Computed values

Calculations on TaMoVCrC2 (P4mm) with r2SCAN yield a ΔHf of -0.30 eV atom⁻¹.

Calculations on RuAl (P4/mmm) with r2SCAN yield a ΔHf of -0.72 eV atom⁻¹. Experiment gives RuAl (Pm-3m) a formation enthalpy of -120 kJ/mol.

Calculations on HfPb2O6 (P-31m) with r2SCAN yield a ΔHf of -1.80 eV atom⁻¹.

With r2SCAN, we obtain for Nb3WRe (Cmcm) a ΔHf of -0.19 eV atom⁻¹.

With LDA, we obtain for In4Te3 (Pnnm) a ΔHf of -0.25 eV atom⁻¹. Measurements on it find a formation enthalpy of -235.5 kJ/mol (powder, 298.15 K, bomb calorimetry of the reaction with Te to InTe).

Calculations on W6MoRe2O24F3 (C2/m) with r2SCAN yield a ΔHf of -2.25 eV atom⁻¹.

With r2SCAN+U, we obtain for CaMg6NiO8 (P4/mmm) a ΔHf of -2.78 eV atom⁻¹.

Calculations on Fr2Mn2BrCl5 (Amm2) with HSE06 (remark: not the ground state) yield a ΔHf of -1.82 eV atom⁻¹.